DyTlS2 (space group R-3m), T = 300 K by r2SCAN+rVV10 -> lattice contribution to the thermal conductivity 2.1 W/m·K, κL (isotopically pure) 2.1 W/m·K, lattice thermal conductivity κL for 100 nm grains 1.6 W/m·K, phonon thermal diffusivity 1.4 mm²/s, isochoric volumetric heat capacity 1.53 MJ/(m³ K), anharmonic linewidth/frequency (heat-capacity-weighted, %) 3.7
Cr3Ca5O12Cl (space group P63), T = 300 K by r2SCAN+U -> phonon thermal conductivity along the a axis 1.1 W/m·K, κL along b 1.1 W/m·K, lattice thermal conductivity along the c axis 2.0 W/m·K
GaAlP2 (space group I-42d), at 600 K by r2SCAN -> phonon thermal conductivity along the a axis 20 W/m·K, κL along b 20 W/m·K, lattice thermal conductivity along the c axis 20 W/m·K
AcSI (space group R-3m), T = 300 K by r2SCAN+rVV10 -> phonon thermal conductivity along the a axis 3.9 W/m·K, κL along b 3.9 W/m·K, lattice thermal conductivity along the c axis 0.75 W/m·K
AgIrCl6 (space group C2), at 300 K by r2SCAN+rVV10 -> lattice contribution to the thermal conductivity 1.1 W/m·K, κL (isotopically pure) 1.1 W/m·K, lattice thermal conductivity κL for 100 nm grains 0.92 W/m·K, phonon thermal diffusivity 0.67 mm²/s, isochoric volumetric heat capacity 1.63 MJ/(m³ K), anharmonic linewidth/frequency (heat-capacity-weighted, %) 3.5
Tb4Na5Si4O16F (space group I-4), T = 300 K by r2SCAN -> lattice contribution to the thermal conductivity 1.7 W/m·K, κL (isotopically pure) 1.7 W/m·K, lattice thermal conductivity κL for 100 nm grains 1.4 W/m·K, phonon thermal diffusivity 0.66 mm²/s, isochoric volumetric heat capacity 2.54 MJ/(m³ K)
Ba2BO3Br (space group P-3m1), T = 600 K by r2SCAN -> phonon thermal conductivity along the a axis 1.2 W/m·K, κL along b 1.2 W/m·K, lattice thermal conductivity along the c axis 0.60 W/m·K
CuCo2P2O8 (space group P-1), T = 600 K by r2SCAN+U -> lattice contribution to the thermal conductivity 4.5 W/m·K, κL (isotopically pure) 4.5 W/m·K, lattice thermal conductivity κL for 100 nm grains 3.4 W/m·K, phonon thermal diffusivity 1.4 mm²/s, isochoric volumetric heat capacity 3.25 MJ/(m³ K), anharmonic linewidth/frequency (heat-capacity-weighted, %) 3.5
Ta4FeNiO12 (space group Cmmm), T = 600 K by r2SCAN+U -> phonon thermal conductivity along the a axis 3.3 W/m·K, κL along b 3.3 W/m·K, lattice thermal conductivity along the c axis 3.0 W/m·K
SrBaSiO4 (space group P212121), T = 300 K by r2SCAN -> lattice contribution to the thermal conductivity 1.6 W/m·K, κL (isotopically pure) 1.6 W/m·K, lattice thermal conductivity κL for 100 nm grains 1.4 W/m·K, phonon thermal diffusivity 0.76 mm²/s, isochoric volumetric heat capacity 2.12 MJ/(m³ K), anharmonic linewidth/frequency (heat-capacity-weighted, %) 2.9
orthorhombic sodium tantalate (space group Pnma), T = 300 K by r2SCAN -> lattice contribution to the thermal conductivity 4.5 W/m·K, κL (isotopically pure) 4.5 W/m·K, lattice thermal conductivity κL for 100 nm grains 4.2 W/m·K, phonon thermal diffusivity 1.6 mm²/s, isochoric volumetric heat capacity 2.82 MJ/(m³ K), anharmonic linewidth/frequency (heat-capacity-weighted, %) 3.2
MgTiF6 (magnesium hexafluorotitanate) (space group R-3), T = 300 K by r2SCAN -> lattice contribution to the thermal conductivity 4.1 W/m·K, κL (isotopically pure) 4.2 W/m·K, lattice thermal conductivity κL for 100 nm grains 3.8 W/m·K, phonon thermal diffusivity 1.6 mm²/s, isochoric volumetric heat capacity 2.52 MJ/(m³ K), anharmonic linewidth/frequency (heat-capacity-weighted, %) 3.1
CdSe (cadmium selenide) (space group R3m), T = 300 K by r2SCAN+rVV10 -> lattice contribution to the thermal conductivity 5.2 W/m·K, κL (isotopically pure) 5.3 W/m·K, lattice thermal conductivity κL for 100 nm grains 2.8 W/m·K, phonon thermal diffusivity 3.7 mm²/s, isochoric volumetric heat capacity 1.41 MJ/(m³ K), anharmonic linewidth/frequency (heat-capacity-weighted, %) 2.6; vs lab value: CdSe (P63mc): thermal conductivity 9 W/(m K) (295 K)
VTiMnSe4 (space group Cm), T = 300 K by r2SCAN -> lattice contribution to the thermal conductivity 3.0 W/m·K, κL (isotopically pure) 3.0 W/m·K, lattice thermal conductivity κL for 100 nm grains 2.2 W/m·K, phonon thermal diffusivity 1.6 mm²/s, isochoric volumetric heat capacity 1.92 MJ/(m³ K), anharmonic linewidth/frequency (heat-capacity-weighted, %) 1.7
Cu2Sr2S3 (space group C2/m), T = 300 K by r2SCAN -> lattice contribution to the thermal conductivity 3.0 W/m·K, κL (isotopically pure) 3.0 W/m·K, lattice thermal conductivity κL for 100 nm grains 2.2 W/m·K, phonon thermal diffusivity 1.7 mm²/s, isochoric volumetric heat capacity 1.73 MJ/(m³ K), anharmonic linewidth/frequency (heat-capacity-weighted, %) 3.4
harmunite (calcium ferrite), T = 300 K by r2SCAN+U -> lattice contribution to the thermal conductivity 7.4 W/m·K, κL (isotopically pure) 7.4 W/m·K, lattice thermal conductivity κL for 100 nm grains 5.5 W/m·K, phonon thermal diffusivity 2.4 mm²/s, isochoric volumetric heat capacity 3.06 MJ/(m³ K), anharmonic linewidth/frequency (heat-capacity-weighted, %) 2.2